Formula & Symmetry & System & Functional & Result & lab value \\
\hline
GaIrS$_{2}$Sn & Cm, #8 & - & hybrid DFT (HSE06) & computed direct band gap 1.39 eV & - \\
Bi$_{2}$Na$_{3}$Te$_{6}$Y & C2/m, #12 & - & r2SCAN+rVV10 & computed direct band gap 2.14 eV; computed fundamental gap including spin–orbit effects 1.18 eV & - \\
InLa$_{3}$Se$_{6}$ & Cmc2$_{1}$, #36 & - & r2SCAN+rVV10 & computed direct band gap 2.22 eV & - \\
BaBi$_{2}$O$_{6}$ & P$\bar{3}$1m, #162 & - & hybrid DFT (HSE06) & computed direct band gap 2.86 eV & optical gap 2.6 eV (diffuse reflectance) \\
6H-BaTcO3 & P63/mmc & - & hybrid DFT (HSE06) & computed direct band gap 2.99 eV & - \\
defect chalcopyrite CdIn$_{2}$Te$_{4}$ & - & based on the r²SCAN-rVV10 crystal structure & r2SCAN0 & computed direct band gap 2.53 eV & smallest direct gap 1.25 eV \\
NiO$_{4}$W & C2/m, #12 & - & hybrid DFT (HSE06) & computed direct band gap 4.85 eV; computed fundamental gap including spin–orbit effects 4.66 eV & NiO4W (P2/c): smallest direct gap 3.0 eV (nanostructure, UV-Vis-NIR absorbance); NiO4W (monoclinic wolframite, P2/c): band gap 3.0 eV (powder, 300 K, optical absorption) \\
AgBHg$_{2}$S$_{4}$ & Pmn2$_{1}$, #31 & - & hybrid DFT (HSE06) & computed direct band gap 1.64 eV; computed fundamental gap including spin–orbit effects 1.63 eV & - \\
Nb2O5 & C2/m & - & hybrid DFT (HSE06) & computed direct band gap 4.29 eV; ρ$_{calc}$ 3.55 g/cm3; decomposition energy ΔE$_{d}$ (compound minus competing phases) 84 meV/atom & Nb2O5 (orthorhombic T-phase, Pbam): band gap 3.42 eV (powder, UV-vis spectroscopy); Nb2O5 (phase not stated): density 4.6 g/cm³ (given as specific gravity) \\
CsPCl4 & C2/m & - & hybrid DFT (HSE06) & computed direct band gap 4.61 eV; computed fundamental gap including spin–orbit effects 4.45 eV & - \\
RuSi$_{2}$ & Cmce, #64 & - & GW (G₀W₀@r2SCAN) & computed direct band gap 1.01 eV; quasi-particle pole strength at the valence band top 0.79; renormalisation factor Z at the conduction-band minimum 0.78; computed smallest direct gap including spin–orbit coupling (SOC) 1.01 eV & - \\
Al$_{2}$Mg$_{2}$S$_{3}$Te$_{2}$ & P$\bar{3}$m1, #164 & - & hybrid DFT (HSE06) & computed direct band gap 3.65 eV & - \\